formula  symmetry  case  functional  remark  result  experiment
NiTi2NbN5  R3m  -  r²SCAN  -  formation energy -1.0 eV/atom  -
SrO  P6$_{3}$/mmc  -  WC  -  volume 16 Å³/atom  SrO (Fm-3m): volume = 17.18 Å³/atom (diffraction)
amorphous B$_{2}$O$_{3}$–P$_{2}$O$_{5}$ (70 mol% B$_{2}$O$_{3}$, 30 mol% P$_{2}$O$_{5}$)  -  -  r2SCAN+rVV10  a learned potential made the glass  harmonic heat capacity (500 K) 1.11 J/(g K); harmonic heat capacity (600 K) 1.20 J/(g K)  -
GdNiB5O10  P21/c  -  r2SCAN+U  -  effective density of valence states at 300 K 6e+20 per cm³; distance to the next valence band of its spin 0.00 eV; distance to the valence top of the other spin 0.17 eV  -
KBOF$_{2}$  P2$_{1}$/c  V$_\text{F}$, atomic position 4e: 0.49, 0.65, 0.07  r2SCAN with HSE06 band edges  further charges may be stable  zero phonon line (hole capture at charge 0) 5.88 eV; relaxation energy (hole capture at charge 0) 2.77 eV; mean phonon energy (hole capture at charge 0) 93 meV; lower bound on the Huang Rhys factor (hole capture at charge 0) 29.6; classical barrier to nonradiative capture (hole capture at charge 0) 0.88 eV; emission peak if radiative (hole capture at charge 0) 3.11 eV  -
GdFeON  Pca2$_{1}$  -  r²SCAN  -  field gradient Vzz (O) 1.23 ×10²¹ V/m²; field gradient's asymmetry (O) 0.40; quadrupole coupling size (O) 0.764 MHz; highest NQR line (O) 0.222 MHz; field gradient Vzz (N) -0.93 ×10²¹ V/m²; field gradient's asymmetry (N) 0.50  -
Ca2Cu6P5  I4/mmm  (107) surface, ending in Cu over CuP  r²SCAN  -  tensile surface stress averaged over directions 1.3 N/m  -
Zr$_{2}$V$_{3}$Si$_{4}$  P2$_{1}$/c  -  r²SCAN  -  elastic constant (C46) -3.3 GPa  -
(021)-oriented RbTlGa$_{2}$Te$_{3}$ surface  P2/m  -  r2SCAN+rVV10  -  surface energy 0.3 J/m2  -
Nb$_{5}$Cr$_{4}$Ru  P4/mmm  -  r²SCAN  -  unscreened plasma energy of free electrons 5.28 eV; least unscreened plasma energy over polarisations 4.33 eV; lowest plasmon 11.08 eV; sunlight absorbed by an opaque piece 39 %; daylight through a 10 nm film 12 %; width of hyperbolic range 0.00 eV  -
MgNiAs  Pnma  -  r²SCAN  -  quadrupole coupling size (Ni) 12.7 MHz; highest NQR line (Ni) 6.36 MHz; field gradient Vzz (As) 1.80 ×10²¹ V/m²; field gradient's asymmetry (As) 0.57; quadrupole coupling size (As) 13.5 MHz; highest NQR line (As) 7.11 MHz  -
NaCuScCl5  C2/c  -  r²SCAN  -  quadrupole coupling size (Cu) 6.67 MHz; highest NQR line (Cu) 3.34 MHz; field gradient Vzz (Sc) 1.96 ×10²¹ V/m²; field gradient's asymmetry (Sc) 0.48; quadrupole coupling size (Sc) 10.4 MHz; highest NQR line (Sc) 2.18 MHz  -